First-principles data

L12 Sn3La by PBEsol + spin-orbit coupling -> plasma energy ħω_p 6.6 eV, rms Fermi velocity 0.82 ×10⁶ m/s, N(EF) for both spins 0.66 per eV per atom, electron–phonon coupling constant λ 0.78, electron–phonon transport coupling constant λtr 0.78, phonon energy at which the cumulative transport electron-phonon coupling reaches half its total 8.5 meV; vs experiment: electron–phonon coupling constant 0.8 (by McMillan's formula, experimental value quoted from Toxen et al.)
Cu2B2SeS3 (space group C2), F on Se's site by r2SCAN with HSE06 band edges -> no. of unpaired e⁻ (charge +1) 0.00, no. of unpaired e⁻ (charge 0) 1, no. of unpaired e⁻ (charge -1) 0.00, no. of unpaired e⁻ (charge -2) 1, no. of unpaired e⁻ (charge -3) 0.00
MoLuO4 (space group C2/c, monoclinic) by r2SCAN+U (on a learned potential's structures, which DFT didn't relax again where its forces were small, with any size correction from that potential's own relaxations) -> interstitial H migration barrier along the lowest-energy path 0.404 eV
RbAuS3 (space group C2/c) by derived from AMSET without the carriers' screening of phonons (r2SCAN's bands fitted to HSE06's, with spin-orbit coupling), and from the phonons' Boltzmann equation (r2SCAN+rVV10) -> p-type zT_max at 600 K with κ_lat extrapolated from 300 K 0.51